Calculated properties

F6 Sr1 Zn2 (C2/m); DFT-PBEsol; mean atomic volume: 14.6 Å3/atom
As1 B1 In2 P2 (Cm); DFT-r2SCAN; mean atomic volume: 21.0 Å3/atom
Au2 Cl2 S1 (P-1); r2SCAN+rVV10; mean atomic volume: 22.2 Å3/atom
GeSi (R-3m); r2SCAN+rVV10; mean atomic volume: 21.2 Å3/atom
Au1 Pd1 Si2 Sr1 (I-4m2), under uniaxial strain of -2.4% in the [110] direction; rev-vdW-DF2; mean atomic volume: 19.0 Å3/atom
SiO2 (Ia-3d); DFT-r2SCAN; mean atomic volume: 17.2 Å3/atom; vs measured: SiO2 (P3221): volume 12.56 Å³/atom (298 K, diffraction)
Mn2Rh3Ge (P-3m1); rVV10; mean atomic volume: 14.3 Å3/atom
Li2 Sb1 Tl1 (Fm-3m); DFT-r2SCAN; mean atomic volume: 21.9 Å3/atom
Fr2RaP2O6 (R-3m); DFT-r2SCAN; mean atomic volume: 20.3 Å3/atom
Se4 Sn1 Zn2 (I-4), under 6 GPa pressure; DFT-PBEsol; mean atomic volume: 22.1 Å3/atom
Mn3 Rh1 (Pm-3m), (001) biaxial strain, ε = +0.75%; DFT-PBEsol (remark: doubtful); mean atomic volume: 11.6 Å3/atom
Ru2 W1 (C2/m); DFT-r2SCAN; mean atomic volume: 14.3 Å3/atom
Na4 Np3 S8 Sc1 (R-3m); DFT-r2SCAN; mean atomic volume: 23.1 Å3/atom
Br6 In2 Se1 (I4/m); DFT (LDA); mean atomic volume: 27.6 Å3/atom
ordered Zn0.5Cd0.5Te (Pmc21); LDA+U; mean atomic volume: 29.9 Å3/atom
Cl8 Cu1 Mn3 (C2/m); r2SCAN+rVV10; mean atomic volume: 21.8 Å3/atom
scandium monocarbide (Pnma); DFT-r2SCAN; mean atomic volume: 12.4 Å3/atom
BaSrTi2O6 (Cm); r2SCAN+rVV10; mean atomic volume: 12.3 Å3/atom
RbK2Cu2Cl6 (C2/m); r2SCAN+U+rVV10; mean atomic volume: 28.8 Å3/atom
In0.208Al1.792O3 (R-3c), random substitutional alloy; DFT-r2SCAN; mean atomic volume: 8.9 Å3/atom
SnTe0.733As0.267 (Fm-3m), random substitutional alloy; r2SCAN+rVV10; mean atomic volume: 29.2 Å3/atom
Mo3 V1 (Immm); DFT-PBEsol; mean atomic volume: 14.7 Å3/atom
Au1 Mg3 Y4 (P4/mmm); DFT-r2SCAN; mean atomic volume: 26.4 Å3/atom
Al1 Cu4 Sc5 (P4/mmm); r2SCAN+SOC; mean atomic volume: 17.5 Å3/atom
Ba3 Ga1 Zn1 (Cmcm); r2SCAN+rVV10; mean atomic volume: 38.7 Å3/atom
C1 Ga1 Zr2 (C2/m); optB88-vdW; mean atomic volume: 17.0 Å3/atom
PdIn2 (Fm-3m); DFT (LDA); mean atomic volume: 20.7 Å3/atom
C5 Ta6 (C2/m); MACE-MPA-0 (machine-learned potential); mean atomic volume: 11.9 Å3/atom
LaPd2Ga1.5Sb0.5 (P4/nmm), random substitutional alloy; DFT-r2SCAN; mean atomic volume: 20.4 Å3/atom
B2 Ni4 O25 S6 (P-3); r2SCAN+U; mean atomic volume: 11.0 Å3/atom
zinc-blende cadmium telluride, (111) biaxial strain, ε = +1%; DFT-r2SCAN; mean atomic volume: 35.7 Å3/atom; vs measured: unstrained CdTe (F-43m): volume 34.01 Å³/atom (diffraction)
Al2 As2 Ga1 Sb1 (Imm2), (010) biaxial strain, ε = +3.6%; DFT-r2SCAN; mean atomic volume: 26.2 Å3/atom